DFT-PBEsol predicts that fergusonite TaLuO4 (space group C2/c) has a theoretical band gap of 3.99 eV.

B1WC gives 4H-ZnS (-2.4% uniaxial strain along [11-20]) a theoretical band gap of 3.18 eV. Experimentally, unstrained ZnS (4H, P63mc) has a band gap of 3.85 eV.

DFT-r2SCAN predicts that Al2Zn2S5 (space group P2_1) has a theoretical band gap of 3.71 eV.

DFT-r2SCAN predicts that CoSiN2 (space group P6_3/mmc) (on the lattice of CoCN2) has a theoretical band gap of 0.00 eV.

r2SCAN+rVV10 gives HgMgSe2 (space group Pmn2_1) a theoretical band gap of 0.86 eV.

DFT-HSE06 gives RbTl2SmBr6 (space group R3) (remark: 4f levels left out) a theoretical band gap of 4.72 eV.

MVS gives Cu2SrTe2 (space group I4/mmm) (-1.2% uniaxial strain along [100]) a theoretical band gap of 0.90 eV.

DFT-HSE06 gives BaCuSe2O6 (space group Pmn2_1) a theoretical band gap of 3.43 eV.

DFT-HSE06 gives double perovskite ReSr2LiO6 (space group Fm-3m) a theoretical band gap of 3.07 eV.

DFT-HSE06 gives CuCaSF (space group P4/nmm) a theoretical band gap of 2.91 eV.

DFT-HSE06 predicts that YbSiCl (space group P-3m1) has a theoretical band gap of 0.00 eV.

DD-r2SCANH predicts that Rh4TiHf3P4 (space group P-43m) (on the lattice of Hf3TiRh4As4) has a theoretical band gap of 1.43 eV.

DFT-r2SCAN predicts that NiPt2Fe (space group P4/mmm) (+1% biaxial strain in the (001) plane, other dimensions held) has a theoretical band gap of 0.00 eV.

vdW-DF-C09 gives Zn4Mg2SeTe5 (space group P3m1) (on the lattice of Cd2Zn4SeTe5) a theoretical band gap of 0.85 eV.

r2SCAN+rVV10 gives TcTlRbBr6 (space group C2/c) a theoretical band gap of 1.68 eV.

DFT-HSE06 gives UCCl (space group C2/m) a theoretical band gap of 0.00 eV.

HSE03 gives NbRh3Ga2 (space group P4/mmm) a theoretical band gap of 0.00 eV.

DFT-HSE06 predicts that Sn3Au3AgIn2 (space group P3m1) (+6.75% shear strain between [11-20] and [0001]) has a theoretical band gap of 0.00 eV.

HSE12 predicts that SrCaMg4Zn2Sn2 (space group Amm2) has a theoretical band gap of 0.00 eV.

DFT-HSE06 predicts that TaFeSr2O6 (space group Fm-3m) has a theoretical band gap of 3.66 eV. Measurements on TaFeSr2O6 (alloy, Pnma) find a band gap of 2.08 eV (nanostructure, diffuse reflectance).

DFT-r2SCAN predicts that LiHP2O6 (space group C2/c) has a theoretical band gap of 6.57 eV.

DFT-r2SCAN gives Zr2SeS (space group P-3m1) a theoretical band gap of 0.00 eV.

r2SCAN+U gives spherocobaltite (CoCO3) a theoretical band gap of 3.24 eV.

DFT-r2SCAN gives AlY5 (space group Cmmm) a theoretical band gap of 0.00 eV.